crystal	space group	system	theory	result	measured
Heusler TiNi2Ga	Fm-3m	-	DFT-LDA	K_0 205 GPa	-
cubic perovskite CsCdBr3	-	-	PBE+D3	m_e* 0.15 m_0	-
Rb3BiBr6	P4_2/m	-	r2SCAN+rVV10	D_calc 4.43 g/cm^3; decomposition energy (negative if stable) -6 meV atom⁻¹; energy of cohesion 2.97 eV/atom	Rb3BiBr6 (phase not stated): density 4.19 g/cm³ (single crystal)
LuCuZnS3	R3m	-	r2SCAN meta-GGA	D_calc 5.33 g/cm^3; decomposition energy (negative if stable) 35 meV atom⁻¹; energy of cohesion 4.42 eV/atom	-
LaAgCd	P-62m	pH: 7	a Pourbaix diagram (r2SCAN, with tabulated energies of ions and oxides)	Pourbaix decomposition energy at pH 7 and 1.23 V 4.00 eV/atom; fraction of non-O, non-H atoms dissolved or released as gas at pH 7 and 1.23 V 100 %; volume ratio of oxygen-containing solid products to the parent phase at pH 7 and 1.23 V 0.0	-
CsBrF	I4/mmm	-	HSE06 hybrid DFT	calculated E_g^dir 3.81 eV	-
CaCuSb2	P4/nmm	-	r2SCAN+rVV10	minimum plasma energy over polarizations 2.67 eV; solar-weighted absorptance of a planar surface 37 %; plasmonic figure of merit −ε′/ε″ at 633 nm 0.86; reflectance R at λ = 633 nm 61 %; visible light transmittance of a film 10 nm thick 62 %; reflectivity difference ΔR between polarisations at λ = 633 nm 42 points	-
SrMgAu	Pnma	-	DFT (PBE)	D_calc 6.37 g/cm^3; decomposition energy (negative if stable) -57 meV atom⁻¹; energy of cohesion 2.67 eV/atom; total DOS at the Fermi energy 0.60 per eV per atom	-
Bi2Te3	P-3m1	-	r2SCAN+rVV10	calculated bandgap 0.86 eV	Bi2Te3 (tellurobismuthite, R-3m): band gap 0.15 eV
Zn2SiGeSb4	Pc	-	MACE-MPA-0 (machine-learned potential)	lowest optical phonon frequency at Γ (imaginary shown as negative) 36.93 cm⁻¹	-
Fe7CoNi6	P4/mmm	copper atom occupying a nickel lattice site (site 2 of 3), doped with 16.7% copper	r2SCAN meta-GGA	average DOS within approximately ±0.4 eV of the Fermi level 0.628 states/eV per atom; DOS spin polarization near E_F -58.69 %; total spin moment m_s of the cell 24.78 Bohr magnetons; largest atomic spin magnetic moment 2.886 Bohr magnetons	-
Ra3Ir4Ge4	I-43m	-	r2SCAN meta-GGA	formation energy -0.43 eV/atom	-
NbRu2Al	Fm-3m	at 9 GPa	PET-OMAD-S (machine-learned potential)	V/N 13.8 Å^3/atom	NbRu2Al (Fm-3m) at ambient pressure: volume 14.43 Å³/atom (diffraction)
MoCSi	I4mm	-0.8% biaxial strain in the (001) plane	DFT (PBE)	average DOS within approximately ±0.2 eV of the Fermi level 0.473 states/eV per atom; avg. Fermi velocity v_F 4.553 10⁵ m/s; E_strained − E_unstrained 1.686 meV atom⁻¹; mean in-plane stress σ_∥ (positive = tensile) -2.114 GPa	-
Na3BO3	Imm2	-	DFT (PBEsol)	D_calc 2.43 g/cm^3	-
AsTeCl	P63mc	-	r2SCAN+D4	formation energy -0.39 eV/atom	-
ScAu2In	Fm-3m	-	r2SCAN+rVV10	formation energy -0.69 eV/atom	-
Fe3GeTe2	P6_3/mmc	-	DFT (PBE)	calculated bandgap 0.00 eV	-
B2 AuLu	Pm-3m	-	PET-OMAD-S (machine-learned potential)	K_0 96 GPa	-
ordered Hf0.25Zr0.75Se2	I-42m	-	HSE06@PBE	calculated minimum direct band gap 1.488 eV	-
CaAl2S4	I-4	-	r2SCAN+rVV10	D_calc 2.34 g/cm^3; decomposition energy (negative if stable) 54 meV atom⁻¹; energy of cohesion 4.73 eV/atom	-
BN	F-43m	+0.5% biaxial strain in the (001) plane	DFT (PBEsol)	K_0 375 GPa	unstrained BN (cubic, F-43m): bulk modulus 369 GPa
MnFe2GaN4	I-42m	-	r2SCAN meta-GGA	maximum local moment m_max 3.16 Bohr magnetons; magnetisation μ_0M 0.00 T; magnitude of the spin polarization at the Fermi level 0.0 %	-
NbZrTi2N4	P4/mmm	-	r2SCAN meta-GGA	formation energy -1.70 eV/atom	-